Computed values

EuRu4Sb12 in Im-3 by r2SCAN+rVV10 => volume 23.8 Å³ per atom
barium zinc oxide in P3₁21, no. 152 by HSE06 hybrid DFT => volume 16.8 Å³ per atom; vs experiment: volume 16.84 Å³/atom (diffraction)
AgVI3 in R-3 by r2SCAN meta-GGA => volume 33.5 Å³ per atom
β-cadmium(II) hydroxide by r2SCAN+rVV10 => volume 9.7 Å³ per atom; vs experiment: Cd(OH)2 (Cm): volume 9.85 Å³/atom (diffraction)
CsNaLiP in R3m by r2SCAN+rVV10 => volume 30.1 Å³ per atom
IrAlSe₃ in R3m, no. 160 by r2SCAN+rVV10 => volume 22.1 Å³ per atom
CuMnCrSe4 in Imma by r2SCAN meta-GGA => volume 20.1 Å³ per atom
defect chalcopyrite cadmium indium telluride in I4̄, no. 82 by RPBE => volume 39.8 Å³ per atom; vs experiment: volume 34.10 Å³/atom (diffraction)
Sb₃Ga₄P₆As in R3m, no. 160 by DFT (PBEsol) => volume 24.4 Å³ per atom
Bi₂YLa in R3̄m, no. 166, ε_biax = +1% in the (101̄0) plane by DFT (PBEsol) => volume 33.1 Å³ per atom
Mg₂BeSeTe₂ in Imm2, no. 44, ε_biax = -1.2% in the (010) plane by HSE06 hybrid DFT => volume 26.7 Å³ per atom
NbTa₃ in Fm3̄m, no. 225 by SCAN+rVV10 => volume 17.5 Å³ per atom
Cu₃I₄ in P4̄3m, no. 215 by r2SCAN+rVV10 => volume 29.1 Å³ per atom
Al₃CuTi₂ in R3̄m, no. 166 by TM => volume 14.9 Å³ per atom
Ga₆Mn₂Zr₃ in Pmmn, no. 59 by r2SCAN meta-GGA => volume 17.0 Å³ per atom
Ti₃Mg₂O₈ in P1̄, no. 2, without spin polarization by PBE0 => volume 10.7 Å³ per atom
Zr₂MgH₆ in P3̄m1, no. 164 by DFT (PBEsol) => volume 8.9 Å³ per atom
barium aluminum niobate in Fm3̄m, no. 225, -2.4% [111] uniaxial strain by PET-OMat-S+D3(BJ) (machine-learned potential) => volume 12.7 Å³ per atom
iron monosilicide in Pm3̄m, no. 221, ε_biax = +2% in the (001) plane by HISS => volume 10.0 Å³ per atom
SrPtGa2Si in Imm2 by r2SCAN meta-GGA => volume 19.3 Å³ per atom
NaPSe₃ in C2/m, no. 12 by r2SCAN meta-GGA => volume 26.8 Å³ per atom
Hg₄CdMgS₆ in Cm, no. 8, +1.6% [100] uniaxial strain by HSE06 hybrid DFT => volume 25.5 Å³ per atom
FeNdSi₃ in Fmm2, no. 42 by BEEF-vdW => volume 16.4 Å³ per atom
Ca2Pt2Zn3Ga in Cm by r2SCAN meta-GGA => volume 19.1 Å³ per atom
KLiVF6 in C2 by r2SCAN+U => volume 14.6 Å³ per atom
GaInAu₂Te₄ in I4̄, no. 82, at a pressure of 8 GPa by r2SCAN+SOC => volume 28.1 Å³ per atom
praseodymium(III) hydroxide in P6₃/m, no. 176 by r2SCAN meta-GGA => volume 9.8 Å³ per atom
SnAl₃La₂ in Pmm2, no. 25 by r2SCAN+D3(BJ) => volume 25.8 Å³ per atom
In₅P₃As₂ in Cm, no. 8, at a pressure of 2 GPa by r2SCAN meta-GGA => volume 26.0 Å³ per atom
AuPdRhZr in Pmmm, no. 47, -1.6% [010] uniaxial strain by HSE06 hybrid DFT => volume 16.1 Å³ per atom
TiSeHBr in R3m by r2SCAN+D3(BJ) => volume 16.7 Å³ per atom
W₃V₂Ta₂ in R3̄m, no. 166 by r2SCAN meta-GGA => volume 15.7 Å³ per atom